Simulation summary

GeTe2 (I4/mcm) by DFT (LDA) => mean density of states in a window of roughly ±0.2 eV centred on EF 0.287 states/eV per atom
Tl3GaCr2Te6 (C2/m) by r²SCAN+rVV10 => closest Cr–Te contact distance 2.77 angstrom, closest Ga–Te contact distance 2.83 angstrom, closest Tl–Te contact distance 3.35 angstrom
ScZr2Sb2 (P4/mbm) by DFT (r2SCAN) => N_3d(EF) of Sc in states/(eV·Sc atom) 0.81, N_4d(EF) of Zr in states/(eV·Zr atom) 0.72, N_5s(EF) of Sb in states/(eV·Sb atom) 0.009, N_5p(EF) of Sb in states/(eV·Sb atom) 0.051
CaAl2O4 (P2_1/m), lithium substituting for calcium, growth conditions giving the lowest defect formation energy by r²SCAN with HSE06 band edges (remark: further charges may be stable) => midgap formation energy 0.00 eV
Sr3Lu4O9 (R3), at 300 K by DFT (r2SCAN) => phonon frequency below which 50% of the heat is carried for a grain size of 100 nm 53 cm-1, phonon frequency below which 90% of the heat is carried for a grain size of 100 nm 151 cm-1
zircon-type YAsO4 (I4_1/amd) by DFT (PBEsol) => mean atomic volume 13 Å^3/atom [measured: volume = 12.40 Å³/atom (diffraction)]
double perovskite Sr2AlNbO6, (110) face by DFT (r2SCAN) => surface formation energy 1.5 J/m²
CaTa2O6 (C2/m), at 600 K by DFT (r2SCAN) => upper cut-off frequency enclosing 50% of the integrated spectral thermal conductivity κ(ω) 67 cm-1, upper cut-off frequency enclosing 90% of the integrated spectral thermal conductivity κ(ω) 351 cm-1
LiCuNp2O2Se2 (P-4m2) by DFT (r2SCAN) => selenium electric field gradient (EFG) asymmetry parameter 0.87
In6NP4As (P3m1), Sn substituting for In (site 2 of 6), 1 in 18 by optB86b-vdW => theoretical occupied-unoccupied gap 0.000 eV
Re3B (R-3c), (0001) surface by DFT (r2SCAN) => surface formation energy 2.9 J/m²
Zr3Ti2Co4 (C2/m) by DFT (r2SCAN) => closest Ti–Co contact distance 2.38 angstrom, smallest cobalt–cobalt separation d_min 2.41 angstrom, closest Zr–Co contact distance 2.55 angstrom